With r2SCAN, we obtain for cobalt-hafnium-silicon glass (70 at.% Co, 15 at.% Hf and 15 at.% Si) (remark: a learned potential made the glass) a vibrational entropy at room temperature of 3.62 k_B per atom and a zero-point vibrational energy (ZPVE) of 37.4 meV atom⁻¹.

Calculations on YNi2GeAs in I4mm, no. 107 with PBEsol+DMFT yield a coefficient of the T-linear term in the electronic heat capacity of 5.685 mJ/(mol K²).

With r2SCAN, we obtain for Na3Ca2PdO6 in C2/m a hull distance of 48 meV atom⁻¹, an energy of cohesion of 4.23 eV/atom, an electronic DOS g(EF) of 0.51 per eV per atom, an unenhanced Sommerfeld coefficient γ of 14.3 mJ/(mol K²) and a density ρ of 3.88 g/cm3.

Calculations on Y4CSb2 in I4/mmm with r2SCAN+rVV10 yield a hull distance of 30 meV atom⁻¹, an energy of cohesion of 5.36 eV/atom, an electronic DOS g(EF) of 0.71 per eV per atom, an unenhanced Sommerfeld coefficient γ of 11.69 mJ/(mol K²), a density ρ of 5.71 g/cm3 and a ΔEf with SOC of -0.980 eV/atom.

Calculations on In8SbAs7 in F-43m with r2SCAN+rVV10 yield a hull distance of 12 meV atom⁻¹, an energy of cohesion of 3.17 eV/atom, an electronic DOS g(EF) of 0.002 per eV per atom, an unenhanced Sommerfeld coefficient γ of 0.06 mJ/(mol K²), a density ρ of 5.62 g/cm3 and a ΔEf with SOC of -0.330 eV/atom.

Calculations on intermetallic Sc2RuIr in Fm-3m, no. 225 (keeping the Sc2RuCo lattice) with PBEsol+DMFT yield a coefficient of the T-linear term in the electronic heat capacity of 4.256 mJ/(mol K²).

With r2SCAN, we obtain for intermetallic Mg3Zn2Ga9 in Immm, no. 71 a hull distance of 64 meV atom⁻¹, an energy of cohesion of 2.44 eV/atom, an electronic DOS g(EF) of 0.32 per eV per atom, an unenhanced Sommerfeld coefficient γ of 10.4 mJ/(mol K²) and a density ρ of 5.55 g/cm3.

Measurements on BeAl2O4 (chrysoberyl, Pnma) find a standard entropy of 66.3 J/(mol K) (298.15 K). Calculations on beryllium aluminum oxide (BeAl2O4) in Fd-3m, no. 227 with r2SCAN, harmonic yield a ratio of the frequencies just above and just below the lowest phonon gap in r2SCAN (1 for a gapless spectrum) of 1, a ZPVE (r²SCAN) of 97.6 meV atom⁻¹ and a r2SCAN vibrational entropy at 298 K of 64.4 J/(mol K).

With r2SCAN, we obtain for the nickel copper carbide Ni3CuC in Pm-3m, no. 221 a hull distance of 120 meV atom⁻¹, an energy of cohesion of 4.97 eV/atom, an electronic DOS g(EF) of 0.56 per eV per atom, an unenhanced Sommerfeld coefficient γ of 6.60 mJ/(mol K²) and a density ρ of 8.18 g/cm3.

When NiS (NiAs type, P63/mmc) is measured, the Sommerfeld coefficient is 6 mJ/(mol K²) (approximate, metallic high-temperature or high-pressure phase). When NiS (hexagonal NiAs-type, low-temperature phase, P63/mmc) is measured, the band gap is 0.15 eV (single crystal, optical reflectivity). Calculations on alpha-nickel monosulfide in P63/mmc, no. 194 (double counting: following, kelvin: 600) with PBEsol+DMFT at 600 K, paramagnetic yield a band gap of the paramagnetic state from DMFT of 0.0 eV, a mass renormalisation factor within DMFT of 1.60, a DMFT Sommerfeld coefficient Cel/T per formula unit of 4.6 mJ/(mol K²), a maximum persistent local moment μ_loc (one Cartesian component, paramagnetic DMFT) of 0.20 Bohr magnetons and a largest single-axis instantaneous local moment from dynamical mean-field theory of 1.11 Bohr magnetons.

With r2SCAN, we obtain for the strontium ruthenium silicide SrRuSi3 in I4mm, no. 107 a hull distance of 105 meV atom⁻¹, an energy of cohesion of 4.87 eV/atom, an electronic DOS g(EF) of 0.41 per eV per atom, an unenhanced Sommerfeld coefficient γ of 4.80 mJ/(mol K²) and a density ρ of 4.99 g/cm3.

Calculations on Mg5Rh4Pd in P4/mmm with r2SCAN yield a hull distance of 2 meV atom⁻¹, an energy of cohesion of 3.97 eV/atom, an electronic DOS g(EF) of 0.39 per eV per atom, an unenhanced Sommerfeld coefficient γ of 9.3 mJ/(mol K²) and a density ρ of 7.12 g/cm3.

Calculations on PrZr2F11 in Ibam with r2SCAN yield a heat capacity Cv at 50 K of 63 J/(mol K), a heat capacity Cv at 100 K of 150 J/(mol K), a heat capacity Cv at 200 K of 252 J/(mol K), a heat capacity Cv at 298 K of 295 J/(mol K), a heat capacity Cv at 600 K of 333 J/(mol K) and a heat capacity Cv at 1000 K of 343 J/(mol K).

When VN (Fm-3m) is measured, the heat capacity is 38 J/(mol K) (298.16 K, low-temperature calorimetry). Calculations on WC-type vanadium mononitride (VN) with r2SCAN, quasi-harmonic to first order, at constant pressure, with the electrons' part, if any yield a heat capacity at constant pressure at room temperature (r2SCAN) of 33.4 J/(mol K).

Calculations on Sc4SbSe2 in Cmcm, no. 63 with r2SCAN yield a hull distance of 65 meV atom⁻¹, an energy of cohesion of 4.76 eV/atom, an electronic DOS g(EF) of 0.61 per eV per atom, an unenhanced Sommerfeld coefficient γ of 10.08 mJ/(mol K²), a density ρ of 4.90 g/cm3 and a ΔEf with SOC of -1.369 eV/atom.

With r2SCAN, we obtain for the lithium actinium platinum silicide LiAc2Pt4Si3 in P-4m2, no. 115 a hull distance of 0.0 meV atom⁻¹, an energy of cohesion of 5.62 eV/atom, an electronic DOS g(EF) of 0.50 per eV per atom, an unenhanced Sommerfeld coefficient γ of 11.8 mJ/(mol K²), a density ρ of 11.5 g/cm3 and a ΔEf with SOC of -1.071 eV/atom.

Calculations on AgCrPuO6 in P-31c with r2SCAN yield a hull distance of 180 meV atom⁻¹, an energy of cohesion of 4.82 eV/atom, an electronic DOS g(EF) of 0.36 per eV per atom, an unenhanced Sommerfeld coefficient γ of 7.65 mJ/(mol K²), a density ρ of 7.38 g/cm3 and a ΔEf with SOC of -1.928 eV/atom.

Calculations on stoichiometric NiSb2 with r2SCAN yield a relative volume change upon formation from the pure elements of -13.99 %, an energy of formation ΔEf of -56.43 kJ/mol, an energy above competing phases of -6.54 kJ/mol, an elastic modulus (E) of 124.000 GPa, a K of 95.6 GPa and a shear modulus (μ) of 48.3 GPa.

Calculations on intermetallic Ni2Ir2Cu in P-1, no. 2 with r2SCAN yield a hull distance of 58 meV atom⁻¹, an energy of cohesion of 5.45 eV/atom, an electronic DOS g(EF) of 1.00 per eV per atom, an unenhanced Sommerfeld coefficient γ of 11.75 mJ/(mol K²), a density ρ of 15.3 g/cm3 and a ΔEf with SOC of 0.028 eV/atom.

Calculations on intermetallic Zr3Ni2RhZn3 in P-62m, no. 189 with r2SCAN yield a hull distance of 36 meV atom⁻¹, an energy of cohesion of 4.53 eV/atom, an electronic DOS g(EF) of 0.67 per eV per atom, an unenhanced Sommerfeld coefficient γ of 14.13 mJ/(mol K²) and a density ρ of 8.06 g/cm3.

Calculations on Tl5BrCl5 in C2/m, no. 12 with r2SCAN+rVV10 yield a hull distance of 106 meV atom⁻¹, an energy of cohesion of 2.83 eV/atom, an electronic DOS g(EF) of 0.31 per eV per atom, an unenhanced Sommerfeld coefficient γ of 8.1 mJ/(mol K²), a density ρ of 5.97 g/cm3 and a ΔEf with SOC of -0.955 eV/atom.

With r2SCAN, we obtain for the nickel cobalt oxide Ni2Co3O8 in C2/m, no. 12 a hull distance of 27 meV atom⁻¹, an energy of cohesion of 4.71 eV/atom, an electronic DOS g(EF) of 0.19 per eV per atom, an unenhanced Sommerfeld coefficient γ of 5.9 mJ/(mol K²) and a density ρ of 5.85 g/cm3.

Calculations on Fe4Ir2GaSi in P-4m2 with r2SCAN yield a hull distance of 22 meV atom⁻¹, an energy of cohesion of 5.37 eV/atom, an electronic DOS g(EF) of 0.52 per eV per atom, an unenhanced Sommerfeld coefficient γ of 9.76 mJ/(mol K²), a density ρ of 11.65 g/cm3 and a ΔEf with SOC of -0.311 eV/atom.

With PBEsol+DMFT, we obtain for SrCo2GeP in Fmm2, no. 42 (I4mm-ordered) a coefficient of the T-linear term in the electronic heat capacity of 8.840 mJ/(mol K²).